Simulation summary

Crystal	Symmetry	Case	experiment	Functional	Result
InBN2	P-4m2	-0.5% equibiaxial strain in (001)	-	DFT (PBEsol)	cell parameter a 2.902 Å; length of lattice vector c 4.661 Å; theoretical density 6.501 g cm⁻³; mean distance to the closest neighbouring atom 1.770 Å; minimum first-shell distance around B 1.658 Å; distance from boron to the furthest atom in its first coordination sphere 1.658 Å
SrFe2As2	Fmmm	-	a = 5.575, b = 5.513, c = 12.286 Å (orthorhombic low-temperature phase, 60 K, X-ray powder diffraction, on the paper's own axes); SrFe2As2 (ThCr2Si2 type, I4/mmm): density 6.098 g/cm³ (single crystal, 250 K, single-crystal x-ray diffraction)	DFT (PBEsol)	cell parameter a 5.562 Å; lattice constant b 5.563 Å; length of lattice vector c 11.22 Å; theoretical density 6.680 g cm⁻³; mean distance to the closest neighbouring atom 2.475 Å; average bond length from Sr to its 16 closest atoms 3.326 Å
niobium carbide (NbC)	I4/mmm	Ti substituting for Nb, (001)-oriented, in-plane biaxial strain of -0.8%, 1 of 16 sites doped	-	DFT (PBEsol)	cell parameter a 3.116 Å; length of lattice vector c 4.455 Å; average distance from the dopant site to its 6 nearest neighbors 2.184 Å; volume change per atom -0.161 %
Ge2Si	C2/m	-	-	DFT (PBE)	cell parameter a 13.26 Å; lattice constant b 4.006 Å; length of lattice vector c 5.657 Å; theoretical density 4.233 g cm⁻³; mean distance to the closest neighbouring atom 2.412 Å; lattice parameter β (conventional cell) 115.2 deg
rock salt strontium selenide	-	-	a = 6.23 Å (cF8), density 4.54 g/cm³	DFT (PBEsol)	cell parameter a 6.206 Å; theoretical density 4.630 g cm⁻³; mean distance to the closest neighbouring atom 3.103 Å; average bond length from Se to its 6 closest atoms 3.103 Å
LaPb3	Pm-3m	at 4 GPa	LaPb3 (Pm-3m) at ambient pressure: a = 4.941 Å (diffraction)	DFT (PBEsol)	cell parameter a 4.780 Å; theoretical density 11.56 g cm⁻³; mean distance to the closest neighbouring atom 3.380 Å; minimum first-shell distance around Pb 3.380 Å; distance from lead to the furthest atom in its first coordination sphere 3.380 Å; change in cell volume -6.069 %
ZnSiO3	Ibam	-	-	DFT (PBEsol)	cell parameter a 9.354 Å; lattice constant b 10.91 Å; length of lattice vector c 5.488 Å
MoTiSi4	Amm2	-0.8% axial strain in the [100] direction	-	DFT (PBEsol)	cell parameter a 3.545 Å; lattice constant b 3.465 Å; length of lattice vector c 13.52 Å; theoretical density 5.120 g cm⁻³; mean distance to the closest neighbouring atom 2.483 Å; minimum first-shell distance around Si 2.409 Å